Simulation summary

* MgPd5Al4 (P4/mmm): r2SCAN unit-cell parameter a 3.058 Å, unit cell dimension c 15.57 Å, D_calc 7.579 g/cm3, ⟨dNN⟩ 2.634 Å, shortest Mg nearest-neighbour distance 2.798 Å, maximum first-shell bond length around magnesium 3.207 Å
* Y2Sc3N5 (C2/m, monoclinic): HSE06 unit-cell parameter a 10.91 Å, lattice constant b 3.296 Å, unit cell dimension c 8.089 Å, D_calc 5.027 g/cm3, ⟨dNN⟩ 2.250 Å, lattice angle β of the conventional cell 119.6 °
* TiMoS3Te (P3m1, trigonal), at 4 GPa: r2SCAN+D3(BJ) unit-cell parameter a 3.223 Å, unit cell dimension c 12.42 Å, D_calc 5.464 g/cm3, ⟨dNN⟩ 2.456 Å, ⟨d⟩ from the Ti site to its 3 NNs 2.337 Å
* hexagonal Ce3Al: vdW-DF3-opt2 unit-cell parameter a 6.672 Å, unit cell dimension c 5.167 Å [experiment: a = 7.04 Å (Ni3Sn type, low-temperature form)]
* tetragonal Na3SbS4 (P-421c, tetragonal): optB88-vdW unit-cell parameter a 7.128 Å, unit cell dimension c 7.293 Å [experiment: a = 7.167, c = 7.299 Å (298 K, powder XRD)]
* YCoFeGe2 (I-4m2, tetragonal): r2SCAN unit-cell parameter a 3.982 Å, unit cell dimension c 9.862 Å, D_calc 7.410 g/cm3, ⟨dNN⟩ 2.465 Å, average distance d_avg from Ge to the 5 nearest atoms 2.366 Å
* Cs2CdGe3Se8 (P212121, orthorhombic): revPBE (remark: it relaxed far from the starting structure) unit-cell parameter a 8.051 Å, lattice constant b 14.969 Å, unit cell dimension c 18.450 Å [experiment: a = 7.705, b = 12.682, c = 17.821 Å (293 K, diffraction, on the paper's own axes)]
* Al2CO (R-3m, rhombohedral): r2SCAN unit-cell parameter a 3.060 Å, unit cell dimension c 29.22 Å, D_calc 3.447 g/cm3, ⟨dNN⟩ 1.948 Å [experiment: Al2CO (wurtzite type, P63mc): density 3.09 g/cm³ (X-ray density, x-ray diffraction)]